BaIrGe (P4/nmm), -3% biaxial strain parallel to (001) / DFT (PBEsol) (remark: without LO-TO splitting) / top optical phonon 250 cm-1
PbBr3 (C2/m) / rev-vdW-DF2 (remark: without LO-TO splitting) / top optical phonon 212 cm-1
ZnHfO3 (R-3c) / MACE-MPA-0 (machine-learned potential) (remark: without LO-TO splitting) / top optical phonon 723 cm-1
CaAg2SiS4 (I222) / DFT (r2SCAN) (remark: without LO-TO splitting) / top optical phonon 508 cm-1
BaAu2F12 (P-43m) / DFT (r2SCAN) (remark: has imaginary modes; without LO-TO splitting) / top optical phonon 681 cm-1
SrMnIrP2 (I-4m2) / PET-OMat-S (machine-learned potential) (remark: without LO-TO splitting) / top optical phonon 384 cm-1
ordered Ga0.5Al0.5As0.75Sb0.25 (Cmm2), +3% uniaxial deformation along [010] / GFN1-xTB (tight binding) (remark: without LO-TO splitting) / top optical phonon 327 cm-1
In7P3As3Sb (R3m) / DFT (PBEsol) (remark: without LO-TO splitting) / top optical phonon 315 cm-1
CrAsS (P2_13) / DFT (r2SCAN) (remark: without LO-TO splitting) / top optical phonon 357 cm-1
MgGeO3 ilmenite, +1% uniaxial deformation along [0001] / DFT (r2SCAN) (remark: without LO-TO splitting) / top optical phonon 708 cm-1; vs experiment: unstrained MgGeO3 (R-3): highest zone-centre phonon 719 cm⁻¹ (powder, 293 K, Raman spectroscopy)
TiNbMoCu (F-43m), -0.5% biaxial strain in the (001) plane / HSEsol (remark: without LO-TO splitting) / top optical phonon 246 cm-1
MoPt2Ag (P4/mmm) / DFT (PBEsol) (remark: without LO-TO splitting) / top optical phonon 239 cm-1
Y3SbO7 (Cmcm) / DFT (r2SCAN) (remark: without LO-TO splitting) / top optical phonon 798 cm-1
BaGa4 (I4/mmm) / DFT (r2SCAN) (remark: without LO-TO splitting) / top optical phonon 191 cm-1
Ba4YSbS8 (Cmmm) / MACE-MPA-0 (machine-learned potential) (remark: without LO-TO splitting) / top optical phonon 386 cm-1
La6As2P3Te (C2/m) / MACE-MPA-0 (machine-learned potential) (remark: without LO-TO splitting) / top optical phonon 236 cm-1
BaZnGeSe4 (Ama2) / r2SCAN+rVV10 (remark: without LO-TO splitting) / top optical phonon 298 cm-1
γ-Ge3N4 (Fd-3m), +2% uniaxial deformation along [001] / Hartree-Fock (remark: without LO-TO splitting) / top optical phonon 970 cm-1; vs experiment: unstrained Ge3N4 (Fd-3m): highest zone-centre phonon 854 cm⁻¹ (polycrystal, Raman)
SrCu2Ga (C2/m) / PET-OMAD-S (machine-learned potential) (remark: without LO-TO splitting) / top optical phonon 225 cm-1
CrW2Te2Se4 (Pc) / r2SCAN+rVV10 (remark: without LO-TO splitting) / top optical phonon 303 cm-1
rhombohedral perovskite LaAlO3, -1.5% biaxial strain parallel to (0001) / DFT (r2SCAN) (remark: without LO-TO splitting) / top optical phonon 799 cm-1
IrSiS (P2_1) / DFT (r2SCAN) (remark: without LO-TO splitting) / top optical phonon 508 cm-1
Cu3As (Pm-3m) / hybrid DFT (HSE06) (remark: without LO-TO splitting) / top optical phonon 320 cm-1
NaAgBr6 (R-3) / DFT (PBEsol) (remark: without LO-TO splitting) / top optical phonon 205 cm-1
CsSrBr3 (Pnma) / hybrid DFT (HSE06) (remark: without LO-TO splitting) / top optical phonon 176 cm-1
Ti5Ni6Al (Immm) / MACE-MPA-0 (machine-learned potential) (remark: without LO-TO splitting) / top optical phonon 342 cm-1
AuInSb2 (Pmm2) / DFT (PBEsol) (remark: without LO-TO splitting) / top optical phonon 111 cm-1
Sb3GaN4 (P3m1) / MACE-MPA-0 (machine-learned potential) (remark: doubtful: it relaxed to a cell whose proportions differ from the given one's by over 8%; without LO-TO splitting) / top optical phonon 515 cm-1
Sr4MgTe5 (R-3m) / DFT (PBEsol) (remark: without LO-TO splitting) / top optical phonon 217 cm-1
BaSiP2O8 (C2/m), at 3 GPa / r2SCAN+D4 (remark: without LO-TO splitting) / top optical phonon 1228 cm-1
YZnGa (P63mc), at 4 GPa / PET-OMAD-S (machine-learned potential) (remark: without LO-TO splitting) / top optical phonon 229 cm-1
Zr3Fe2Si3 (Cmcm) / DFT (r2SCAN) (remark: without LO-TO splitting) / top optical phonon 408 cm-1